DFT results

Compound & Space group & Case & Functional & V/N [Å3/atom] & experiment \\
\hline
RbFeSe$_{2}$ & C2/c, monoclinic & - & MACE-MPA-0 (machine-learned potential) & 28.8 & - \\
NaHgIF$_{2}$ & P2$_{1}$/m, monoclinic & - & r2SCAN+rVV10 & 21.0 & - \\
Sc$_{6}$Sn$_{2}$CO & Fm$\bar{3}$m, cubic & - & r2SCAN & 17.9 & - \\
TiZrV$_{2}$N$_{4}$ & P3m1, trigonal & - & r2SCAN & 11.5 & - \\
V$_{3}$W$_{2}$O$_{12}$ & Pbcn, orthorhombic & - & r2SCAN & 15.9 & - \\
KPbCrF$_{6}$ & P$\bar{3}$1c, trigonal & - & r2SCAN+U & 16.0 & - \\
HfPd$_{8}$ & I4/mmm, tetragonal & +2% uniaxial strain along [001] & r2SCAN+SOC & 15.4 & - \\
Hf$_{3}$SiO$_{8}$ & I$\bar{4}$2m, tetragonal & - & r2SCAN & 10.6 & - \\
beryllonite (BeNaPO₄) & - & - & revPBE+D3 & 10.7 & volume = 10.65 Å³/atom (diffraction) \\
Mg$_{2}$Cd$_{4}$Te$_{3}$Se$_{3}$ & P1, triclinic & - & r2SCAN & 31.2 & - \\
V2W3Ru & I41/amd & - & r2SCAN & 14.7 & - \\
La$_{4}$IrPTe$_{2}$ & P2/m, monoclinic & - & r2SCAN+rVV10 & 30.6 & - \\
CaNiPdGeSi & Pma2, orthorhombic & 2 + 2 superlattice & HISS & 16.7 & - \\
TiW$_{3}$Co$_{8}$ & P3m1, trigonal & - & PBEsol & 11.6 & - \\
Sb$_{0.2}$Bi$_{1.8}$Te$_{3}$ & R$\bar{3}$m, rhombohedral & random mixed crystal & r2SCAN+rVV10 & 34.8 & - \\
Pd$_{2}$PtSb$_{4}$ & C2/m, monoclinic & - & r2SCAN & 22.1 & - \\
GeSi$_{10}$C$_{3}$ & R3m, rhombohedral & - & rev-vdW-DF2 & 17.0 & - \\
TiSnSi & C2/c, monoclinic & - & r2SCAN & 17.7 & - \\
SnTeS$_{4}$ & P2/c, monoclinic & - & r2SCAN+rVV10 & 24.0 & - \\
NaBaSF & P4/nmm, tetragonal & - & PBEsol & 21.9 & - \\
IrPt$_{3}$Zn$_{4}$ & P4/mmm, tetragonal & - & r2SCAN & 14.0 & - \\
ZrTi$_{2}$PdO & I4/mcm, tetragonal & - & PBEsol & 14.3 & - \\
FeBr$_{2}$ & P$\bar{3}$m1, trigonal & - & r2SCANh & 26.7 & volume = 25.63 Å³/atom (293 K, diffraction) \\
Mg5Rh2Pd & Pbam & - & r2SCAN & 16.3 & - \\
Ba$_{2}$InZrTe$_{5}$ & Cmc2$_{1}$, orthorhombic & - & r2SCAN+rVV10 & 35.1 & - \\
Na2ZnSnS4 & I-42m & - & r2SCAN & 24.8 & - \\
sulvanite-type Cu$_{3}$NbS$_{4}$ & - & - & LDA & 19.1 & volume = 20.80 Å³/atom (294 K, diffraction) \\
MgCd$_{2}$Zn$_{2}$O$_{5}$ & Cm, monoclinic & - & PET-OMat-S (machine-learned potential) & 14.0 & - \\
NaAlS2 & P-4m2 & - & WC & 22.8 & - \\
Hg2Zn2Se3Te & P-4m2 & - & HSE06 & 27.5 & - \\
Zn$_{4}$PF$_{5}$ & P2, monoclinic & - & r2SCAN+rVV10 & 13.3 & - \\
B6As5Sb & Cm & -2% biaxial strain in the (001) plane & r2SCAN & 14.0 & - \\